Simulation summary

[vdW-DF-cx] monoclinic WMo2Se3Te3 (space group Cm, #8): calculated VBM–CBM gap = 0.9 eV
[HSE06] trigonal ULa2O6 (uranium lanthanum oxide) (space group P-3m1, #164): calculated VBM–CBM gap = 3.2 eV
[HSE06] triclinic C24H36N10Ni (space group P-1, #2): calculated VBM–CBM gap = 3.7 eV
[HSE06] amarantite (Fe2O(SO4)2·7H2O): calculated VBM–CBM gap = 3.9 eV
[r2SCAN] hexagonal Cu3Ta7O19 (copper tantalum oxide) (space group P63/m, #176): calculated VBM–CBM gap = 1.4 eV
[evGW@r2SCAN] orthorhombic In6S2OSe6 (space group Imm2, #44): calculated VBM–CBM gap = 2.6 eV
[HSE06] monoclinic Ag2F5 (silver fluoride) (space group C2/m, #12): calculated VBM–CBM gap = 1.7 eV
[r2SCAN+SOC] Au2Ag6P (space group Immm): calculated VBM–CBM gap = 0.0 eV
[PBE0] tetragonal Zn3As2 (zinc arsenide) (space group P42/nmc, #137): calculated VBM–CBM gap = 1.2 eV; vs measured: Zn3As2 (phase not stated): band gap = 0.9 eV
[r2SCAN] orthorhombic InAl3Sb4 (indium aluminum antimonide) (space group Amm2, #38): calculated VBM–CBM gap = 1.1 eV
[r2SCAN0] monoclinic GaAl3PAs3 (space group Cm, #8): calculated VBM–CBM gap = 2.9 eV
[r2SCAN] tetragonal Ca2PtGe2 (calcium platinum germanide) (space group P4/mbm, #127): calculated VBM–CBM gap = 0.0 eV
[CAM-B3LYP] foordite SnNb2O6, r²SCAN-relaxed geometry: calculated VBM–CBM gap = 5.3 eV; vs measured: optical gap = 2.33 eV (roughly, with about 2.45 eV in most powders from a flux, at an unstated temperature, by diffuse reflectance)
[HSE06] TiSb (space group P213): calculated VBM–CBM gap = 0.0 eV
[PBEsol] orthorhombic CaS2 (calcium sulfide) (space group Immm, #71), lattice parameters set to BaS2 values: calculated VBM–CBM gap = 0.6 eV
[HSE06] tetragonal CsPbBr3, -3% strain applied along the [001] axis: calculated VBM–CBM gap = 2.5 eV
[HSE06] Cs2K2HgBi2 (space group R-3m): calculated VBM–CBM gap = 0.9 eV
[HSE06] orthorhombic FrTl3Cl4 (francium thallium chloride) (space group Cmmm, #65): calculated VBM–CBM gap = 3.7 eV
[HSE06] orthorhombic Pd2GeSi (space group Pmc21, #26): calculated VBM–CBM gap = 0.0 eV
[HSEsol] CuIn3 (space group P21/m): calculated VBM–CBM gap = 0.0 eV
[HSE06] CuCo2O4 (space group Imma): calculated VBM–CBM gap = 0.9 eV; vs measured: CuCo2O4 (spinel, Fd-3m): optical gap = 1.38 eV (powder, direct transition, 32 nm crystallites, diffuse reflectance)
[HSE06+D3] monoclinic CdClI (space group P21/m, #11), +3.6% strain applied along the [001] axis: calculated VBM–CBM gap = 3.3 eV
[HSE06] monoclinic C10H15NO (space group P21, #4): calculated VBM–CBM gap = 5.8 eV
[SOGGA] trigonal intermetallic Fe5Sn (10-10) surface (space group P-3m1, #164), 14.2 Å slab: calculated VBM–CBM gap = 0.0 eV
[HSE06] orthorhombic Zn2NCl (space group Pna21, #33): calculated VBM–CBM gap = 3.6 eV; vs measured: band gap = 3.21 eV
[r2SCAN] monoclinic Fe2GeP (space group P21/c, #14): calculated VBM–CBM gap = 0.0 eV
[HSE06] monoclinic Tl3FeF6 (thallium iron fluoride) (space group P21/c, #14): calculated VBM–CBM gap = 4.0 eV
[PBEsol+SOC] LaPdGa2Al4 (space group P4/mmm): calculated VBM–CBM gap = 0.0 eV
[r2SCAN] LaPdBi (space group F-43m): calculated VBM–CBM gap = 0.4 eV; vs measured: band gap = 0.05 eV (polycrystal, thermal activation of resistivity above room temperature)
[vdW-DF3-opt1] orthorhombic In2B2N3P (space group Imm2, #44): calculated VBM–CBM gap = 0.0 eV
[r2SCAN+rVV10] hexagonal intermetallic MgCu6In (space group P-6m2, #187): calculated VBM–CBM gap = 0.0 eV
[HSE06] rhombohedral Al7Te10 (aluminum telluride) (space group R32, #155): calculated VBM–CBM gap = 2.1 eV